[HSEsol] LiInSn2Se6 in Cc: calculated min. direct gap = 2.25 eV, calculated fundamental gap including spin–orbit effects = 2.17 eV, density = 4.57 g/cm3, ΔE vs. competing phases = 44 meV per atom
[HSE06] C20H20CuF6N4P in I-4: calculated min. direct gap = 3.29 eV, calculated fundamental gap including spin–orbit effects = 3.26 eV
[HSE06] InTe in R-3m: calculated min. direct gap = 0.96 eV, calculated fundamental gap including spin–orbit effects = 0.84 eV, calculated lowest direct bandgap including spin-orbit interaction = 0.85 eV [experiment: InTe (I4/mcm): band gap 0.22 eV (polycrystal, optical absorption); InTe (tetragonal TlSe-type, I4/mcm): band gap 0.4 eV (77 K, scanning tunnelling spectroscopy)]
[HSE06] NbC2H6SeCl5 in Cmc2_1: calculated min. direct gap = 2.60 eV, calculated fundamental gap including spin–orbit effects = 2.57 eV